First-principles data

| compound | symmetry | measured | method | result |
|---|---|---|---|---|
| Ag2Si2Sr | I4/mmm | volume 20.11 Å³/atom (diffraction) | r2SCAN meta-GGA | mean linear thermal expansion at 300 K 16.9 ppm/K; fully quasi harmonic thermal expansion at 300 K 18.9 ppm/K; mean Gruneisen parameter at 300 K 1.98; thermal pressure at 300 K 3.8 MPa/K; zero point swelling 0.58 % of volume; volume at 300 K 20.55 Å³/atom |
| Al6C3N2 | R-3m | - | r2SCAN meta-GGA | mean linear thermal expansion at 300 K 4.7 ppm/K; mean linear thermal expansion from 300 to 1000 K 6.5 ppm/K; fully quasi harmonic thermal expansion at 300 K 4.7 ppm/K; mean Gruneisen parameter at 300 K 1.00; thermal pressure at 300 K 2.4 MPa/K; zero point swelling 0.85 % of volume |
| Al4C6Zr3 | R-3m | - | r2SCAN meta-GGA | mean linear thermal expansion at 300 K 5.9 ppm/K; mean linear thermal expansion from 300 to 1000 K 7.4 ppm/K; fully quasi harmonic thermal expansion at 300 K 6.0 ppm/K; mean Gruneisen parameter at 300 K 1.42; thermal pressure at 300 K 3.4 MPa/K; zero point swelling 0.72 % of volume |
| CV2 | P-3m1 | - | r2SCAN meta-GGA | mean linear thermal expansion at 300 K 5.4 ppm/K; mean linear thermal expansion from 300 to 1000 K 6.6 ppm/K; fully quasi harmonic thermal expansion at 300 K 5.5 ppm/K; electrons part of thermal expansion 0.1 ppm/K; mean Gruneisen parameter at 300 K 1.31; thermal pressure at 300 K 3.7 MPa/K |
| 2H-CSi | - | CSi (phase not stated): Grüneisen parameter 0.76 (high-temperature value, thermal expansion); CSi (α, P63mc): linear thermal expansion coefficient 4.5 10⁻⁶/K (ceramic) | r2SCAN meta-GGA | mean linear thermal expansion at 300 K 2.4 ppm/K; mean linear thermal expansion from 300 to 1000 K 4.2 ppm/K; fully quasi harmonic thermal expansion at 300 K 2.4 ppm/K; mean Gruneisen parameter at 300 K 0.74; thermal pressure at 300 K 1.6 MPa/K; zero point swelling 0.80 % of volume |
| AgCu2PS4 | Pmn21 | - | r2SCAN meta-GGA | mean linear thermal expansion at 300 K 12.8 ppm/K; fully quasi harmonic thermal expansion at 300 K 13.7 ppm/K; mean Gruneisen parameter at 300 K 1.44; thermal pressure at 300 K 2.9 MPa/K; zero point swelling 0.68 % of volume; volume at 300 K 18.73 Å³/atom |
| Pt2Te3 | R-3m | - | r2SCAN+rVV10 | mean linear thermal expansion at 300 K 10.3 ppm/K; fully quasi harmonic thermal expansion at 300 K 11.5 ppm/K; electrons part of thermal expansion 0.2 ppm/K; mean Gruneisen parameter at 300 K 0.91; thermal pressure at 300 K 1.5 MPa/K; zero point swelling 0.23 % of volume |
| GaAl3P4 | P-43m | - | r2SCAN meta-GGA | mean linear thermal expansion at 300 K 4.0 ppm/K; mean linear thermal expansion from 300 to 1000 K 5.0 ppm/K; fully quasi harmonic thermal expansion at 300 K 4.0 ppm/K; mean Gruneisen parameter at 300 K 0.63; thermal pressure at 300 K 1.1 MPa/K; zero point swelling 0.49 % of volume |
| hexagonal Si2W | P6222 | Si2W (I4/mmm): linear thermal expansion coefficient 7.8 10⁻⁶/K (ceramic, mean up to 500 C) | r2SCAN meta-GGA | mean linear thermal expansion at 300 K 7.1 ppm/K; mean linear thermal expansion from 300 to 1000 K 7.9 ppm/K; fully quasi harmonic thermal expansion at 300 K 7.4 ppm/K; mean Gruneisen parameter at 300 K 1.88; thermal pressure at 300 K 5.0 MPa/K; zero point swelling 0.47 % of volume |
| rocksalt BaO | - | linear thermal expansion coefficient 17.8 10⁻⁶/K (cubic), Grüneisen parameter 1.56 | r2SCAN meta-GGA | mean linear thermal expansion at 300 K 15.2 ppm/K; mean linear thermal expansion from 300 to 1000 K 15.7 ppm/K; fully quasi harmonic thermal expansion at 300 K 16.7 ppm/K; mean Gruneisen parameter at 300 K 1.86; thermal pressure at 300 K 3.4 MPa/K; zero point swelling 0.50 % of volume |
| orthorhombic CaO3Sn | - | - | r2SCAN meta-GGA | mean linear thermal expansion at 300 K 8.0 ppm/K; mean linear thermal expansion from 300 to 1000 K 9.5 ppm/K; fully quasi harmonic thermal expansion at 300 K 8.3 ppm/K; mean Gruneisen parameter at 300 K 1.47; thermal pressure at 300 K 3.9 MPa/K; zero point swelling 0.75 % of volume |
| In4AsP3 | P-43m | - | r2SCAN+rVV10 | mean linear thermal expansion at 300 K 4.6 ppm/K; mean linear thermal expansion from 300 to 1000 K 5.2 ppm/K; fully quasi harmonic thermal expansion at 300 K 4.7 ppm/K; mean Gruneisen parameter at 300 K 0.64; thermal pressure at 300 K 0.93 MPa/K; zero point swelling 0.36 % of volume |
| AsCuSr | P63/mmc | - | r2SCAN meta-GGA | mean linear thermal expansion at 300 K 14.6 ppm/K; mean linear thermal expansion from 300 to 1000 K 15.0 ppm/K; fully quasi harmonic thermal expansion at 300 K 15.7 ppm/K; mean Gruneisen parameter at 300 K 1.50; thermal pressure at 300 K 2.7 MPa/K; zero point swelling 0.45 % of volume |
| Nb3Al2N | P4132 | - | r2SCAN meta-GGA | mean linear thermal expansion at 300 K 6.7 ppm/K; mean linear thermal expansion from 300 to 1000 K 7.6 ppm/K; fully quasi harmonic thermal expansion at 300 K 6.9 ppm/K; electrons part of thermal expansion 0.1 ppm/K; mean Gruneisen parameter at 300 K 1.67; thermal pressure at 300 K 4.1 MPa/K |
| As7In8Sb | F-43m | - | r2SCAN+rVV10 | mean linear thermal expansion at 300 K 5.1 ppm/K; mean linear thermal expansion from 300 to 1000 K 5.5 ppm/K; fully quasi harmonic thermal expansion at 300 K 5.3 ppm/K; mean Gruneisen parameter at 300 K 0.64; thermal pressure at 300 K 0.88 MPa/K; zero point swelling 0.29 % of volume |